formula, space group, case, theory, remark, result, experiment
MgCdTeS, Pm, -, r2SCAN meta-GGA, -, formation energy -0.9 eV/atom, -
lanthanum palladium gallium germanide (LaPdGa2Ge), Imm2, -, r2SCAN meta-GGA, -, quadrupole coupling size (Pd) 80.9 MHz; highest NQR line (Pd) 23.6 MHz; field gradient Vzz (Ge) -6.13 ×10²¹ V/m²; field gradient's asymmetry (Ge) 0.46; quadrupole coupling size (Ge) 29.0 MHz; highest NQR line (Ge) 4.76 MHz, -
rubidium sodium gallium oxide (RbNa2GaO3), Cmcm, -, r2SCAN meta-GGA, -, calculated least direct gap 3.36 eV, -
Sr4PbS5, I4/mmm, -, r2SCAN+rVV10, -, hole mass (harmonic mean over directions) 0.251 m_e, -
cubic BaSnO3, -, temperature: 300 K, r2SCAN meta-GGA, -, lattice thermal conductivity 8.3 W/(m K); isotopically pure lattice thermal conductivity 8.4 W/(m K); lattice thermal conductivity in 100 nm grains 6.1 W/(m K); lattice thermal diffusivity 3.4 mm²/s; isochoric heat capacity 2.43 MJ/(m³ K); heat capacity weighted anharmonic linewidth percent of frequency 2.3, "thermal conductivity = 13.2 W/(m K) (single crystal, 300 K, 3-omega)"
zirconium tungsten cobalt silicide (ZrWCoSi2), I-4m2, -, MACE-MPA-0 (machine-learned potential), -, lowest optical phonon at the zone centre (negative if imaginary) 91.35 cm⁻¹, -
LaCuGeF, P4/nmm, -, r2SCAN meta-GGA, -, field gradient Vzz (F) 0.72 ×10²¹ V/m²; field gradient's asymmetry (F) 0.00, -
scandium rhenium boride (Sc2ReB6), Pbam, -, r2SCAN meta-GGA, -, unscreened plasma energy of free electrons 2.45 eV; least unscreened plasma energy over polarisations 1.52 eV; lowest plasmon 21.18 eV; sunlight absorbed by an opaque piece 52 %; daylight through a 10 nm film 28 %; width of hyperbolic range 0.00 eV, -
FeSc(AsO4)2, I-4m2, temperature: 300 K, r2SCAN+U, -, cubic forces at classical thermal displacements percent of harmonic 15; four phonon percent of heat carrying phonons scattering 14; tunnelling percent of conductivity 19, -
MgCoMn3O8, R-3m, -, r2SCAN+U shifted to the HSE06 gap, -, calculated onset above band gap 0.04 eV; onset of direct absorption at 10 per μm 3.73 eV; direct absorption at 589 nm 0.00 per μm; efficiency of an ideal solar cell 0.5 μm thick by direct absorption 9.3 %, -
Fe3CuBi2Sb2Te4, Pm, "(1,1) superlattice", SevenNet-0 (machine-learned potential), not the ground state; doubtful: it relaxed to a cell whose proportions differ from the given one's by over 8%, formation energy 0.1 eV/atom, -
gadolinium indium sulfide (GdIn3S6), P21/m, -, r2SCAN meta-GGA, -, net magnetic moment 0.7 μB/atom, -